HSE06+D3 predicts that CClN (I4mm, No. 107) (at p = 4 GPa) has a computed band-gap energy of 6.02 eV.

DFT-r2SCAN gives SnAuCoSe3 (Cmcm, No. 63) a computed band-gap energy of 0.00 eV.

DFT-HSE06 predicts that FeCs5O4 (P2_1/c, No. 14) has a computed band-gap energy of 2.69 eV.

optB88-vdW gives ordered HgS0.25Se0.5Te0.25 (R3m, No. 160) a computed band-gap energy of 0.00 eV.

DFT-HSE06 gives Sn3SiGe4 (Cm) (-1.5% uniaxial strain along [001]) a computed band-gap energy of 0.00 eV.

r²SCANh predicts that CdPbSe2 (R-3m, No. 166) (uniaxial strain ε = +2% along [0001]) has a computed band-gap energy of 1.14 eV.

DFT-HSE06 gives BiAgGe2Se6 (C2/c, No. 15) a computed band-gap energy of 1.11 eV.

DFT-HSE06 gives lithium peroxide (C2/m, No. 12) (uniaxial strain ε = -3.6% along [010]) a computed band-gap energy of 4.80 eV. Experimentally, unstrained LiO (P63/mmc) has an optical gap of 3.0 eV (powder, 295 K, UV/Vis diffuse reflectance).

DFT-r2SCAN gives Pd3Ni2Co11 (Pm-3m, No. 221) a computed band-gap energy of 0.00 eV.

HSE12 gives SnAgTi (P6_3/mmc, No. 194) a computed band-gap energy of 0.00 eV.

DFT-HSE06 gives Au3GdO6 (P6_3/mmc, No. 194) a computed band-gap energy of 2.85 eV.

DFT-HSE06 predicts that PtNi3 (Pmmm, No. 47) has a computed band-gap energy of 0.00 eV.